Simulation summary

[DFT (r2SCAN)] K3NaNp2O9 (space group P-3m1, trigonal): DOS effective mass md* of the conduction band = 31 mₑ, effective density of states at the conduction band edge at 300 K = 4.4e+21 cm⁻³, splitting between the lowest and second-lowest conduction bands = 0.00 eV, hole effective mass mh* = 3.4 mₑ, valence-band density-of-states effective mass = 7.7 mₑ, effective density of states at the valence band edge at 300 K = 5.3e+20 cm⁻³
[HSE06@PBE] ZnAl2SnN4 (space group Pm), +2% biaxial strain in the (001) plane: theoretical Eg^dir = 2.070 eV
[DFT (r2SCAN)] Nb6FeCo (space group Pm-3, cubic): Nb 4d PDOS at EF (states/eV/Nb atom) = 0.81, Co 3d PDOS at EF (states/eV/Co atom) = 0.83, Fe 3d PDOS at EF (states/eV/Fe atom) = 0.87
[DFT (r2SCAN)] Nb4VNi4P4 (space group I4/m, tetragonal): ε1 at 633 nm = 4.1, Im(ε) at 633 nm = 22
[DFT (r2SCAN)] (110) FePt4 surface (space group I4/m, tetragonal), top layer half a plane of Fe, then Pt: magnetic moment within the atomic spheres of the uppermost Fe atoms = 3.49 Bohr magnetons, magnetic moment within the atomic spheres of the uppermost Pt atoms = 0.26 Bohr magnetons
[DFT (r2SCAN)] SnGe5SSe5 (space group Pm), neutral Se vacancy (site 5 of 5), 24-atom cell: avg. 1NN radial relaxation around the defect (+ outward, − inward) = -0.100 Å, largest displacement magnitude among host-lattice atoms = 0.884 Å
[r²SCAN+rVV10] LaN (100) (Fm-3m) on a KSmS2 (10-14) (R-3m) substrate: W_sep = 0.64 J/m^2, shortest nearest-neighbour distance across the interface = 2.44 Å, interface dipole potential step ΔV = -1.16 eV
[OFR2] Zr2SSe2Te (space group P3m1): DOS within ~0.2 eV of EF = 0.210 states/eV per atom
[DFT (r2SCAN)] AgInS2 (space group Fd-3m, cubic): density = 5.99 g/cc, energy above the convex hull of competing phases = 48 meV atom⁻¹, E_coh per atom = 3.32 eV atom⁻¹; vs experiment: AgInS2 (chalcopyrite, I-42d): density = 5 g/cm³ (low-temperature form)
[DFT (r2SCAN)] Cu2HfSi (space group Cmcm): mean atomic volume = 14 Å³ per atom
[hybrid DFT (HSE06)] Ba4La2Cu6O13 (space group Fmmm, orthorhombic): largest magnitude of the magnetisation integrated over one Cu-centred atomic sphere = 0.68 Bohr magnetons
[DFT (PBEsol)] MgAs2O6 (space group P-31m, trigonal): lowest zone-centre optic mode frequency (negative when imaginary) = 189.2 cm⁻¹, average high-frequency dielectric constant = 3.741, static refractive index n(0) averaged over directions = 1.934, birefringence Δn (ne − no) = -0.227
[DFT (r2SCAN)] Sc2Au8Al (space group Immm): Sc 3d PDOS at EF (states/eV/Sc atom) = 0.56, Au 5d PDOS at EF (states/eV/Au atom) = 0.050, Al 3p PDOS at EF (states/eV/Al atom) = 0.25
[hybrid DFT (HSE06)] La2AgSi2 (space group P4/mbm): DOS within ~0.4 eV of EF = 0.447 states/eV per atom
[DFT (r2SCAN)] Sc2MgZn2 (space group P4/mbm, tetragonal): reflectivity for light of wavelength 450 nm = 48 %, reflectivity for light of wavelength 550 nm = 67 %, reflectivity for light of wavelength 633 nm = 57 %, reflectivity for light of wavelength 650 nm = 55 %
[r²SCAN+rVV10 and r²SCAN] Ca6Sb2AsP (space group P21/c): Fröhlich α (electrons) = 1.89, electron-polaron binding energy Eb = 40 meV, electron-polaron mass m_pol = 1.2 mₑ, hole Fröhlich coupling constant = 1.51, hole polaron binding energy = 33 meV, hole polaron effective mass = 0.72 mₑ
[hybrid DFT (HSE06)] SnO2 (space group I-4): theoretical Eg^dir = 4.004 eV; vs experiment: SnO2 (rutile, P42/mnm): band gap = 3.8 eV (powder, UV-vis-NIR diffuse reflectance)
[r²SCAN+rVV10] PbIn2O4 (space group Pnma): mean atomic volume = 13 Å³ per atom
[DFT (r2SCAN)] RuNi2Cu3 (space group Pm, monoclinic), +2% biaxial strain in the (010) plane: mean atomic volume = 12 Å³ per atom
[r²SCAN+U] Cs2Cu2IrO6 (space group R-3m, rhombohedral): mean net atomic charge of Cs from Bader analysis = 0.87 e, mean net atomic charge of Cu from Bader analysis = 0.93 e, mean net atomic charge of Ir from Bader analysis = 2.35 e, mean net atomic charge of O from Bader analysis = -0.99 e
[DFT (r2SCAN)] Ti2VW (space group F-43m, cubic): Ti 3d electron count per atom (filled states) = 2.9, occupied Ti 3d band center relative to the Fermi level = -1.45 eV, V 3d electron count per atom (filled states) = 3.9, occupied V 3d band center relative to the Fermi level = -1.51 eV, W 5d electron count per atom (filled states) = 5.2, occupied W 5d band center relative to the Fermi level = -1.82 eV
[r²SCAN+rVV10] Pd2B (101) (Pnnm) on an InF3 (01-12) (R-3c) substrate: shortest nearest-neighbour distance across the interface = 1.39 Å, interface dipole potential step ΔV = -1.90 eV
[DFT (PBEsol)] Zr2CoPtSi2 (space group C2/m, monoclinic) (remark: without LO-TO splitting): ω_max(Γ) = 405 cm⁻¹
[r²SCAN+U shifted to the HSE06 gap] MnF3 (space group C2/c): refractive index at 589 nm for light polarized at 21° to a = 1.73, n(589 nm) at 14° from c = 1.94, refractive index nb at 589 nm = 1.97
[r²SCAN+SOC] FeRuTe4 (space group P2/m) (remark: The undoped crystal's own electrons and holes change the coefficient by 10 μV/K or more up to 10¹⁹ per cm³ at 600 K and up to 10²⁰ at 900 K, and the second set's often at heavier doping and lower temperature too. Those values hang on the gap, and on giving electrons and holes the same relaxation time. r2SCAN usually makes a gap too narrow): ni at 300 K = 1.3e+16 cm⁻³, ni at 600 K = 2.1e+18 cm⁻³, ni at 900 K = 1.8e+19 cm⁻³
[r²SCAN+rVV10 with HSE06 band edges] KNdTe2 (10-14) (R-3m) with an InSb (110) (F-43m) overlayer (remark: 4f levels left out): VBM of InSb relative to KNdTe2 = 0.697 eV, CBM of InSb relative to KNdTe2 = -0.675 eV
[r²SCAN+rVV10] BaCu2S2 (space group P-3m1, trigonal): magnetic moment per atom = 0.0 μB per atom
[r²SCAN+SOC] C17H13ClFNO3 (space group P-1, triclinic): hole-band spin splitting = 0.00 meV, valence-band linear Rashba/Dresselhaus spin-splitting coefficient = 0.00 eV Å, conduction band spin-splitting energy = 0.00 meV, spin-splitting parameter α of the conduction band = 0.00 eV Å
[DFT (LDA)] HfZrCo2Zn (space group Imm2, orthorhombic) (remark: doubtful: it includes the strain energy of another functional's geometry): heat of formation = -0.4 eV atom⁻¹
[r²SCAN and r²SCAN+rVV10] CaYAsSe (space group R3m, rhombohedral) (remark: signs depend on the cell's orientation): ionic Pockels tensor component r22^ion = -0.01 pm/V, ionic Pockels tensor component r13^ion = -1.71 pm/V, ionic Pockels tensor component r33^ion = -0.82 pm/V, ionic Pockels tensor component r51^ion = -0.79 pm/V
[DFT (PBEsol)] MgV2O4 (space group I41/amd), Hf substituting for V, 1 in 8 (remark: doubtful): substitution energy = -2.3 eV
[DFT (r2SCAN)] (001) NaMn2N3 surface (space group Cmc21, orthorhombic) (remark: on the NaMn2N side of (001), next to Mn): r2SCAN dissociative adsorption energy of H2 (adjacent fragments) = 0.37 eV